By experiment, one obtains for InPtTm (P-62m, give or take 0.5, by specific heat, on a single crystal) a Néel temperature of 3 K.

By experiment, one obtains for DyAs (Fm-3m, roughly, from the resistivity's dependence on temperature, on a film) a Néel temperature of 8 K.

Measurements on V5S8 (C2/m, from the heat capacity, on a single crystal) yield a Néel temperature of 32 K.

Measurements on UAs2 (P4/nmm, roughly, by magnetic susceptibility, on a single crystal) yield a Néel temperature of 274 K.